{"formula": "paraelectric hexagonal GaYO3", "case": "conduction-band electrons", "xc": "r²SCAN with spin–orbit coupling", "Seebeck coefficient at 900 K and a carrier concentration of 1e+18 cm⁻³ [μV/K]": -512, "Seebeck coefficient at 900 K and a carrier concentration of 1e+19 cm⁻³ [μV/K]": -317, "Seebeck coefficient at 900 K and a carrier concentration of 1e+20 cm⁻³ [μV/K]": -142}
{"formula": "Y3O3S", "sg": "R-3", "xc": "r2SCAN meta-GGA", "mean atomic volume [Å³/atom]": 17.3}
{"formula": "CS2", "sg": "P42/mnm", "xc": "rVV10", "modulus of rigidity (Hill average) [GPa]": 1.79, "Young's modulus (Voigt–Reuss–Hill average) [GPa]": 4.97, "elastic stiffness constant C11 [GPa]": 7.87, "elastic stiffness constant C12 [GPa]": 7.40, "elastic stiffness constant C13 [GPa]": 6.76}
{"formula": "ZnTe", "sg": "P42/mnm", "xc": "DFT (PBEsol)", "mean clamped-ion dielectric constant": 8.351, "Tr(κL)/3 at room temperature [W/(m K)]": 5.398, "κL (⊥ c, 300 K) [W/(m K)]": 4.661, "lattice thermal conductivity parallel to c (300 K) [W/(m K)]": 6.872, "average lattice thermal conductivity of the isotopically pure crystal at room temperature [W/(m K)]": 5.531, "directionally averaged long-wavelength refractive index": 2.890, "observed": "ZnTe (F-43m): electronic permittivity 7.28 (300 K), thermal conductivity 18 W/(m K) (300 K), thermal conductivity 0.18 W/(cm K) (300 K, lattice part); ZnTe (cubic, F-43m): thermal conductivity 0.18 W/(cm K) (300 K); ZnTe (cubic, point group -43m, F-43m): refractive index 3.01 (single crystal, at 616 nm)"}
{"formula": "VLiRb2S4", "sg": "Fddd", "case": "neutral vacancy on the Li sublattice (v_Li), Li-rich conditions", "xc": "r²SCAN+rVV10", "formation energy without structural relaxation [eV]": 3.79, "Δμ_tot [μ_B]": 1}
{"formula": "AgGaxAl1−xO2 (x = 0.733)", "sg": "R-3m", "case": "randomly mixed alloy", "xc": "HSE06 hybrid DFT", "calculated band gap Eg [eV]": 2.25}
{"formula": "Co2Ti2SiGe", "sg": "Pmc21", "case": "ordered Pmc21 structure with 67% unlike-atom pairs", "xc": "HSE12s", "electronic density of states near the Fermi level (within about 0.4 eV) [states/eV per atom]": 0.473}
{"formula": "amorphous Si84Ca16 oxynitride with 18% N", "xc": "r²SCAN+rVV10", "remark": "a learned potential made the glass", "mass density ρm [g/cc]": 2.55}
{"formula": "AlRh5Nb2", "sg": "Pbam", "xc": "r2SCAN meta-GGA", "elastic stiffness C44 [GPa]": 130, "elastic stiffness C55 [GPa]": 132, "elastic stiffness C66 [GPa]": 87.1}
{"formula": "alpha-quartz GeO2", "sg": "P3121", "case": "vacancy of O next to interstitial H", "xc": "HSE06 hybrid DFT", "remark": "v_O–H_i(+3) may not be converged; shallow levels aren't counted", "highest stable charge state [e]": 3}
{"formula": "orthorhombic Cu2GeSe3", "sg": "Imm2", "case": "+1% biaxial strain parallel to (001), zero out-of-plane strain", "xc": "DFT (PBEsol)", "electronic density of states near the Fermi level (within about 0.2 eV) [states/eV per atom]": 0.163, "strain energy [meV atom⁻¹]": 2.011, "avg. in-plane stress (+ = tension) [GPa]": 1.475}
{"formula": "Li3PSe4", "sg": "Pmn21", "xc": "r²SCAN+rVV10", "mean atomic volume [Å³/atom]": 22.7}